Simulation summary

With r2SCAN+rVV10, we obtain for AgW6Te6 (space group C2/m) an energy of formation of -0.04 eV per atom.
With r2SCAN, we obtain for CuFeCoSn2 (space group Pmma) (remark: doubtful) an energy of formation of 0.11 eV per atom.
Calculations on Hf2MoN3 (space group Immm, No. 71) with r2SCAN+SOC (remark: doubtful: it includes the strain energy of another functional's geometry) yield an energy of formation of -1.38 eV per atom.
Calculations on Ti4RuAlN2 (space group P-6m2, No. 187) with r2SCAN+D3(BJ)-ATM yield an energy of formation of -1.27 eV per atom.
With BLYP, we obtain for Cs2MgSn3Se8 (space group P212121) (remark: it relaxed far from the starting structure) an energy of formation of -0.79 eV per atom.
With r2SCAN, we obtain for Ho2Ga3Si (space group P6/mmm) an energy of formation of -0.75 eV per atom.
With r2SCAN, we obtain for Gd2Au (space group Pnma, No. 62) an energy of formation of -0.62 eV per atom.
Experimentally, Ag2Se (P212121) has a formation enthalpy of -0.15 eV/atom (298 K, thermochemical tables). With PET-OMAD-S+D3(BJ) (machine-learned potential), we obtain for orthorhombic silver selenide (remark: doubtful: it relaxed to a cell whose proportions differ from the given one's by over 8%) an energy of formation of -0.03 eV per atom.
Calculations on MnRh2Ga3 (space group P4/mmm, No. 123) with r2SCAN yield an energy of formation of -0.53 eV per atom.
With r2SCAN+rVV10, we obtain for Ba6Bi2NS (space group Fm-3m) an energy of formation of -1.24 eV per atom.
With MS-B86bl, we obtain for Sr2LaRuO6 (space group P-1, No. 2) (remark: not the ground state) an energy of formation of -2.29 eV per atom.
Calculations on Cu9Ge (space group P4/mmm, No. 123) with r2SCAN yield an energy of formation of 0.09 eV per atom.
Calculations on Cm2Ti2O5S2 (space group I4/mmm, No. 139) with r2SCAN yield an energy of formation of -3.10 eV per atom.
With PBEsol, we obtain for tetragonal dysprosium pyrogermanate an energy of formation of -2.69 eV per atom.
With r2SCAN+rVV10, we obtain for HfMo2O8 (space group R-3) an energy of formation of -2.51 eV per atom.
With HSE06, we obtain for Ga2SiTe (space group Pna21) an energy of formation of -0.20 eV per atom.
With rVV10, we obtain for Sr4SbTe2Cl (space group I4/mmm, No. 139) (remark: doubtful: it includes the strain energy of another functional's geometry) an energy of formation of -1.70 eV per atom.
Calculations on RbO2H2F (space group P-421m, No. 113) with r2SCAN yield an energy of formation of -1.36 eV per atom.
Calculations on BSCl (space group Pnma, No. 62) with r2SCAN+rVV10 yield an energy of formation of -0.75 eV per atom.
Calculations on Y2MgIn9 (space group P4/mmm, No. 123) with r2SCAN yield an energy of formation of -0.35 eV per atom.
Calculations on BaRh2Sn2 (space group Fddd, No. 70) with r2SCAN yield an energy of formation of -0.64 eV per atom.
Calculations on K4Y3InS8 (space group R-3m, No. 166) with r2SCAN+rVV10 yield an energy of formation of -1.92 eV per atom.
With PBEsol, we obtain for Fe2Mn3Pt2Ni (space group Amm2, No. 38) an energy of formation of -0.01 eV per atom.
With r2SCAN, we obtain for CoIrSi (space group P4/nmm, No. 129) an energy of formation of -0.37 eV per atom.